Computed values

## tetragonal BeCu2SnS4 (I-42m)
r²SCAN results
cell parameter a: 5.230 Å
c: 10.71 Å
ρ_calc: 4.341 g/cm³
mean nearest-neighbor separation: 2.212 Å

## wurtzite CdTe, substitutional Zn impurity at the Cd site (Zn_Cd), substituted fraction x = 1/18
r²SCAN results
cell parameter a: 4.614 Å
c: 7.568 Å
mean dopant-site bond length (CN = 4): 2.679 Å
lattice volume change on a per-atom basis: -1.146 %

## tetragonal Pd4AuIn3 (P4/mmm)
r²SCAN results
cell parameter a: 3.311 Å
c: 12.53 Å
ρ_calc: 11.69 g/cm³
mean nearest-neighbor separation: 2.794 Å
mean Au–neighbor distance (14 nearest neighbors): 2.995 Å

## rhombohedral ordered W0.5Mo0.5O3 (R3m), pressure: 6 GPa
HSE results
cell parameter a: 5.321 Å
c: 13.16 Å
ρ_calc: 5.801 g/cm³
mean nearest-neighbor separation: 1.755 Å
shortest W–X distance (X in the first shell): 1.763 Å
longest W–X distance (X = first-shell neighbor): 1.763 Å

## hexagonal MgZnAl (P-62m)
r²SCAN results
cell parameter a: 6.771 Å
c: 3.971 Å
ρ_calc: 3.686 g/cm³
mean nearest-neighbor separation: 2.658 Å

## trigonal B3PAsSb (P3m1)
r²SCAN results
cell parameter a: 3.442 Å
c: 8.459 Å
ρ_calc: 4.976 g/cm³
mean nearest-neighbor separation: 2.048 Å
shortest Sb–X distance (X in the first shell): 2.171 Å
longest Sb–X distance (X = first-shell neighbor): 2.282 Å

## SnNb2O6 (C2/c)
HSE results
cell parameter a: 17.143 Å
b-axis length: 4.875 Å
c: 5.592 Å
lattice angle β: 91.67 °
measured: SnNb2O6 (C2/c): a = 17.12 Å (film, 20 nm, X-ray diffraction, on the paper's own axes)

## rhombohedral Ca4MgIn3 (R-3m)
GGA-PBEsol results
cell parameter a: 5.392 Å
c: 26.44 Å
ρ_calc: 3.959 g/cm³
mean nearest-neighbor separation: 3.265 Å

## monoclinic ordered GaAs0.5Sb0.5 (Cm)
r²SCAN results
cell parameter a: 13.81 Å
b-axis length: 4.176 Å
c: 7.231 Å
ρ_calc: 5.436 g/cm³
mean nearest-neighbor separation: 2.507 Å
β (conventional cell): 100.1 °

## monoclinic WCl4 (C2/m)
r²SCAN results
cell parameter a: 12.199 Å
b-axis length: 6.465 Å
c: 8.307 Å
lattice angle β: 130.83 °
measured: a = 11.782, b = 6.475, c = 8.062 Å (single crystal, single-crystal X-ray diffraction, on the paper's own axes)

## Ni2MnGa (Fm-3m)
r²SCAN+D4 results
cell parameter a: 5.748 Å
measured: a = 5.83 Å (L2_1 Heusler)

## tetragonal LaNi2S4 (I41/a), spin-unpolarized
GGA-PBEsol results
cell parameter a: 6.714 Å
c: 11.47 Å
ρ_calc: 4.940 g/cm³
mean nearest-neighbor separation: 2.274 Å

## tetragonal ordered In0.5Al0.5S (I4/mcm)
r²SCAN results
cell parameter a: 7.906 Å
c: 5.841 Å
ρ_calc: 3.747 g/cm³
mean nearest-neighbor separation: 2.423 Å

## monoclinic CuAg2O (C2/m)
r²SCAN results
cell parameter a: 4.938 Å
b-axis length: 9.302 Å
c: 4.822 Å
ρ_calc: 8.937 g/cm³
mean nearest-neighbor separation: 2.166 Å
β (conventional cell): 97.81 °

## monoclinic Pb6SnS3Se4 (Cm)
GGA-PBEsol results
cell parameter a: 18.48 Å
b-axis length: 4.238 Å
c: 10.38 Å
ρ_calc: 7.817 g/cm³
mean nearest-neighbor separation: 2.960 Å
β (conventional cell): 112.0 °

## hexagonal Fe2Ni7 (P-62m)
r²SCAN results
cell parameter a: 6.791 Å
c: 2.446 Å
ρ_calc: 8.882 g/cm³
mean nearest-neighbor separation: 2.391 Å
shortest Fe–X distance (X in the first shell): 2.362 Å
longest Fe–X distance (X = first-shell neighbor): 2.503 Å

## orthorhombic ordered NbMo0.5W0.5PtAl5 (Fmm2), pressure: 7.5 GPa
r²SCAN results
cell parameter a: 7.314 Å
b-axis length: 7.460 Å
c: 17.16 Å
ρ_calc: 7.984 g/cm³
mean nearest-neighbor separation: 2.618 Å
shortest W–X distance (X in the first shell): 2.624 Å

## monoclinic YHSe2 (P21/m)
HSE06+D3 results
cell parameter a: 5.613 Å
b-axis length: 4.155 Å
c: 8.490 Å
ρ_calc: 4.157 g/cm³
mean nearest-neighbor separation: 2.143 Å
β (conventional cell): 90.69 °

## hexagonal WMoRu3Co3 (P-6m2), substitutional Fe impurity at the Ru site (Fe_Ru), substituted fraction x = 1/9
r²SCAN results
cell parameter a: 5.278 Å
c: 4.175 Å
mean dopant-site bond length (CN = 12): 2.585 Å
lattice volume change on a per-atom basis: -1.272 %

## monoclinic ordered InGaS0.5Se2.5 (Cm)
rev-vdW-DF2 results
cell parameter a: 19.95 Å
b-axis length: 3.760 Å
c: 6.879 Å
ρ_calc: 5.446 g/cm³
mean nearest-neighbor separation: 2.559 Å
β (conventional cell): 109.8 °

## monoclinic ordered Mg0.25Cd0.75Te (Cm)
HSE results
cell parameter a: 17.11 Å
b-axis length: 4.628 Å
c: 7.995 Å
ρ_calc: 5.175 g/cm³
mean nearest-neighbor separation: 2.822 Å
β (conventional cell): 117.9 °

## MgW2O6 (Pmn21), S substituting for O (site 1 of 4), 1 in 24
r²SCAN results
cell parameter a: 7.687 Å
b-axis length: 5.345 Å
c: 5.196 Å
mean dopant-site bond length (CN = 3): 2.317 Å
lattice volume change on a per-atom basis: 3.388 %

## rhombohedral HfSTe (R-3m)
r²SCAN+rVV10 results
cell parameter a: 3.795 Å
c: 38.58 Å
ρ_calc: 7.001 g/cm³
mean nearest-neighbor separation: 2.654 Å
shortest Hf–X distance (X any atom): 2.539 Å

## trigonal Ge2Bi2S5 (P-3m1), P-3m1 ordering, 29% unlike pairs
r²SCAN+rVV10 results
cell parameter a: 3.924 Å
c: 15.64 Å
ρ_calc: 5.761 g/cm³
mean nearest-neighbor separation: 2.712 Å